Simulation summary

1. Ti5Co in Cmmm: RPA@r²SCAN formation energy -0.07 eV per atom
2. Be3Al2Si6O18 in P6/mcc: HSE calculated least direct gap 7.32 eV, calculated band gap with spin-orbit coupling 7.23 eV; vs experiment: band gap 8.9 eV (single crystal, 300 K, estimate from VUV reflection and luminescence excitation spectra)
3. La3Rh7Sn2 in R-3m: r²SCAN electrons per atom (filled shells, La 5d) 2.1, band centre from the Fermi level (filled shells, La 5d) -2.48 eV, electrons per atom (filled shells, La 4f) 0.2, band centre from the Fermi level (filled shells, La 4f) -1.77 eV, electrons per atom (filled shells, Rh 4d) 8.3, band centre from the Fermi level (filled shells, Rh 4d) -2.39 eV
4. Nb6MoCr in #139: r²SCAN magnetisation 0.096 T, spin polarisation at Fermi level -24 %